Formula; Symmetry; Functional; Result; experiment
Hf4N2AsS; P-6m2; MS-PBEl; cell volume per atom 14.6 Å^3/atom; -
yttrium indate (YInO3); R-3c; HSE06; "calculated minimum direct band gap 4.37 eV; calculated band-gap energy (incl. SOC) 4.30 eV"; YInO3 (P63cm): band gap = 3.8 eV (powder, diffuse reflectance edge)